First-principles data

1. SrPd5 intermetallic in P6/mmm: r²SCAN E_f -0.38 eV/atom
2. Ca2ZnN2 (calcium zinc nitride) in I4/mmm, at a pressure of 8 GPa: GGA-PBEsol V/N 14.4 Å³/atom; vs lab value: Ca2ZnN2 (I4/mmm) at ambient pressure: volume = 16.26 Å³/atom (diffraction)
3. RaNiMn2O6 in Cmcm: r²SCAN (remark: the magnetic order is undecided) maximum on-site magnetic moment 2.53 Bohr magnetons, saturation magnetic polarisation Js 0.34 T, energy by which FM order is favored over the best competing order -30 meV per magnetic atom
4. NbZnAl2 intermetallic in I-4m2: r²SCAN crystallographic density Dx 5.65 g/cm3, E_coh per atom 4.08 eV/atom, electronic DOS g(EF) 0.352 per eV per atom